{"compound": "KTi3Mo10S26", "space_group": "P63/m", "method": "r²SCAN", "theoretical least direct gap [eV]": 0.09}
{"compound": "C16H16ClNO3S", "space_group": "P21", "method": "HSE06", "theoretical least direct gap [eV]": 4.28, "theoretical band gap with spin-orbit coupling [eV]": 4.24}
{"compound": "Rb3TlNp2S6", "space_group": "C2/m", "method": "HSE06", "theoretical least direct gap [eV]": 1.57}
{"compound": "KCr3S5", "space_group": "C2/m", "method": "HSE06", "theoretical least direct gap [eV]": 2.35}
{"compound": "AgMnVO4", "space_group": "Pnma", "method": "r2SCAN+U", "theoretical least direct gap [eV]": 2.37}
{"compound": "Ag2GeS3", "space_group": "Cmc21", "system": "on the r2SCAN structure", "measured": "smallest direct gap 2.13 eV (powder, UV-vis diffuse reflectance)", "method": "B3LYP", "theoretical least direct gap [eV]": 2.04}
{"compound": "C10H14O5", "space_group": "P-1", "method": "HSE06", "theoretical least direct gap [eV]": 4.57, "theoretical band gap with spin-orbit coupling [eV]": 4.43}
{"compound": "RaSn(BO3)2", "space_group": "R-3", "method": "HSE06", "theoretical least direct gap [eV]": 5.66, "theoretical band gap with spin-orbit coupling [eV]": 5.48, "theoretical least direct gap with spin-orbit coupling [eV]": 5.64}
{"compound": "Bi2O2Se", "space_group": "C2/c", "method": "GW (G0W0 from r2SCAN)", "theoretical least direct gap [eV]": 1.98, "quasiparticle weight at valence top": 0.75, "quasiparticle weight at conduction bottom": 0.80, "theoretical band gap with spin-orbit coupling [eV]": 1.53, "theoretical least direct gap with spin-orbit coupling [eV]": 1.79}
{"compound": "BaNi(PO4)2", "space_group": "C2/m", "method": "HSE06", "theoretical least direct gap [eV]": 2.40, "theoretical band gap with spin-orbit coupling [eV]": 2.15}
{"compound": "RbSn3As3", "space_group": "Pnma", "method": "r2SCAN+rVV10", "theoretical least direct gap [eV]": 0.95, "theoretical band gap with spin-orbit coupling [eV]": 0.75}
{"compound": "CaTiO3", "space_group": "Cmcm", "measured": "CaTiO3 (Pnma): band gap 3.6 eV (approximate); CaTiO3 (orthorhombic perovskite, Pnma): smallest direct gap 3.5 eV (Gamma-Gamma, approximate)", "method": "HSE06", "theoretical least direct gap [eV]": 3.67, "theoretical band gap with spin-orbit coupling [eV]": 3.66}